Calculated properties

| compound | space group | system | theory | remark | result | measured |
|---|---|---|---|---|---|---|
| Mg2 N8 Si5 | Cc, monoclinic | - | r²SCAN | - | average self-force constant of Mg 137 N/m; average self-force constant of Si 588 N/m; average self-force constant of N 418 N/m | - |
| C18H26N2O10P2 | P-1, triclinic | - | r2SCAN+rVV10 | - | principal component of the electric field gradient at the phosphorus site 4.35 ×10²¹ V/m²; EFG asymmetry parameter η at the P site 0.39; principal component of the electric field gradient at the nitrogen site 2.04 ×10²¹ V/m²; EFG asymmetry parameter η at the N site 0.45; N NQCC (absolute value) 1.01 MHz; highest nuclear quadrupole resonance frequency of nitrogen 0.869 MHz | - |
| Ca1 F6 Sn1 | Fm-3m, cubic | - | r²SCAN | - | incompressibility 62 GPa | - |
| Mn2 Ni9 Sb1 | P4/mmm, tetragonal | - | r²SCAN | metallic, and in good metals electrons carry most of the heat | B/G ratio 2.02; longitudinal wave speed cL 5.82 km/s; transverse sound velocity 3.18 km/s; mean sound velocity vm 3.54 km/s; ΘD 465 K; lower limit of lattice thermal conductivity 1.3 W/m·K | - |
| Ge1 Ni2 | P6_3/mmc, hexagonal | +2% biaxial strain in (0001), no Poisson relaxation | HSE06 | - | calculated energy band gap 0.0 eV | - |
| C4 Mn1 N6 | P4_2/mnm, tetragonal | - | PBEsol+SOC | not the ground state | highest spin moment of any atom 4.436 μB; magnitude of the largest atomic orbital magnetic moment 0.001 μB | C4 Mn1 N6 (Pnnm): ordered moment = 4.61 μB (for Mn, neutron powder diffraction) |
| a-As5Sb24Te45.4S25.6 (at.%) | - | - | r2SCAN+D3 | a learned potential made the glass | calculated energy gap excluding band tails 1.091 eV | - |
| Sn1 V1 Zr1 | I4/mmm, tetragonal | - | r²SCAN | - | volume 20 Å^3/atom | - |
| olivine-type Mg2GeSe4 | - | missing selenium atom (V_Se), on the 8d position, fractional coordinates 0.17, 0.52, 0.25 | HSE06 | further charges may be stable | (2+/0) thermodynamic transition level above the valence band edge 0.76 eV; (2+/0) thermodynamic transition level below the conduction band edge 1.66 eV | - |
| Mg1 S1 Se1 Zn1 | R3m, rhombohedral | missing magnesium atom (V_Mg) | r2SCAN with HSE06 band edges | - | FWHM at room temperature of the luminescence from electron capture by a centre of charge -1 0.42 eV | - |
| rhombohedral aluminum fluoride (01-12) covered by rhombohedral indium monoselenide (0001) | - | - | r2SCAN+rVV10 with HSE06 band edges | - | VBM of the film relative to the substrate 7.73 eV; CBM of the film relative to the substrate -1.90 eV | - |
| NaBa2PuO6 | Fm-3m | - | HSE06 | - | calculated smallest direct gap 3.50 eV | - |
| F3 Ga1 H9 N3 | P2_1/c, monoclinic | - | r2SCAN+rVV10 | - | hydrogen 1s occupation number per atom 0.5; occupied H 1s band centre relative to the VBM -5.49 eV; fluorine 2p occupation number per atom 5.7; occupied F 2p band centre relative to the VBM -1.94 eV | - |
| NaMg4As3 | R-3m | - | r²SCAN | - | density of states effective mass for electrons 0.31 m0; effective density of states at the conduction band edge at room temperature 4.3e+18 per cm³; E_CB2 − E_CB1 0.85 eV; valence-band hole effective mass 1.1 m0; density-of-states mass md* for holes 2.0 m0; effective DOS Nv (T = 300 K) 7.1e+19 per cm³ | - |
| B1 Ga1 H1 O9 P2 Rb1 | P2_1/c, monoclinic | - | HSE06 | - | calculated smallest direct gap 6.92 eV; calculated band gap including spin-orbit coupling 6.90 eV | - |
| B8 Ca2 H2 O15 | P-1, triclinic | - | r²SCAN | - | C11 190 GPa; C12 35.6 GPa; C13 51.6 GPa; C22 108 GPa; C23 34.3 GPa; C33 89.4 GPa | - |